Laboratory data

Measurements on RbGeI3 (Pm-3m, Z = 1, diffraction) yield a cell volume V of 215.4 Å³.